Computed values

| Crystal | Space group | measured | Method | Remark | Result |
|---|---|---|---|---|---|
| GaPdF₅ | Immm | - | HSE06 | - | calculated lowest direct bandgap 3.54 eV |
| Zn2GaF8 | P-1 | - | HSE06 | - | calculated lowest direct bandgap 0.50 eV |
| Ca3Dy2UN6 | C2/m | - | HSE06 | 4f levels left out | calculated lowest direct bandgap 2.76 eV; calculated energy gap including spin-orbit interaction 2.54 eV; calculated SOC-corrected minimum direct gap 2.59 eV |
| ZrGd₂O₅ | Cmcm | - | HSE06 | - | calculated lowest direct bandgap 5.59 eV |
| TaSrO₂N | C222₁ | TaSrO2N (I4/mcm): band gap 2.1 eV; TaSrO2N (perovskite, I4/mcm): optical gap 2.1 eV (powder, from absorption onset wavelength, diffuse reflectance) | HSE06 | - | calculated lowest direct bandgap 2.15 eV; calculated energy gap including spin-orbit interaction 2.01 eV; calculated SOC-corrected minimum direct gap 2.06 eV |
| C₁₆H₈Br₂O₄ | C2/c | - | HSE06 | - | calculated lowest direct bandgap 4.36 eV; calculated energy gap including spin-orbit interaction 4.35 eV |
| ZnSiF₆·6H₂O | R-3 | - | HSE06 | - | calculated lowest direct bandgap 7.72 eV; calculated energy gap including spin-orbit interaction 7.39 eV |
| orthorhombic-I HfO₂ | Pbca | HfO2 (monoclinic, P21/c): band gap 5.7 eV; HfO2 (phase not stated): smallest direct gap 5.9 eV | GW (G0W0 from r2SCAN) | - | calculated lowest direct bandgap 6.60 eV; quasiparticle residue at the top of the valence band 0.78; Z factor at the conduction band edge 0.83; calculated energy gap including spin-orbit interaction 6.41 eV; calculated SOC-corrected minimum direct gap 6.58 eV |
| IrScSr₂O₆ | C2/m | - | HSE06 | - | calculated lowest direct bandgap 1.09 eV |
| Ba2SnS5 | P21/c | Ba2SnS5 (orthorhombic): band gap 2.38 eV | HSE06 | - | calculated lowest direct bandgap 3.05 eV; calculated energy gap including spin-orbit interaction 2.99 eV; calculated SOC-corrected minimum direct gap 3.04 eV |
| Sn₄Se₃S | R-3m | Sn4Se3S (alloy, Pnma): band gap 0.99 eV (77 K), band gap 0.94 eV (300 K) | HSE06 | - | calculated lowest direct bandgap 0.41 eV; calculated energy gap including spin-orbit interaction 0.37 eV |
| IrAsTe | P213 | - | HSE06 | - | calculated lowest direct bandgap 2.01 eV; calculated energy gap including spin-orbit interaction 1.43 eV; calculated SOC-corrected minimum direct gap 1.95 eV |
| cubic perovskite CaCsF₃ | Pm-3m | - | HSE06 | - | calculated lowest direct bandgap 9.24 eV; calculated energy gap including spin-orbit interaction 9.20 eV |
| CuMn2P2N5 | Cmc21 | - | HSE06 | - | calculated lowest direct bandgap 3.84 eV |
| HgMg₃S₈ | R-3 | - | HSE06 | - | calculated lowest direct bandgap 2.94 eV |
| Ba4SbSe2Br | I4/mmm | - | HSE06 | - | calculated lowest direct bandgap 1.14 eV; calculated energy gap including spin-orbit interaction 0.96 eV; calculated SOC-corrected minimum direct gap 1.00 eV |
| PbFCl-type EuBrF | - | - | HSE06 | - | calculated lowest direct bandgap 3.28 eV |
| GaGeO3 | C2/c | - | HSE06 | - | calculated lowest direct bandgap 3.36 eV; theoretical density 5.16 g/cm³; E_compound − E_competing phases 236 meV per atom |
| HfCs₂S₃ | Cmcm | - | HSE06 | - | calculated lowest direct bandgap 2.93 eV; calculated energy gap including spin-orbit interaction 2.92 eV; calculated SOC-corrected minimum direct gap 2.92 eV |
| NaBiSe₂O₈ | C2/m | - | HSE06 | - | calculated lowest direct bandgap 4.93 eV; calculated energy gap including spin-orbit interaction 4.03 eV; calculated SOC-corrected minimum direct gap 4.34 eV |
| AlSiO3 | P-31m | - | HSE06 | - | calculated lowest direct bandgap 7.20 eV; calculated energy gap including spin-orbit interaction 6.82 eV |
| Cr₅KSe₈ | C2/m | - | r²SCAN | - | calculated lowest direct bandgap 0.81 eV |
| TaAlPtO₆ | P4₂nm | - | HSE06 | - | calculated lowest direct bandgap 2.98 eV; calculated energy gap including spin-orbit interaction 2.83 eV; calculated SOC-corrected minimum direct gap 3.05 eV |
| Pt₂F₇ | C2/c | - | r2SCAN+rVV10 | - | calculated lowest direct bandgap 0.16 eV |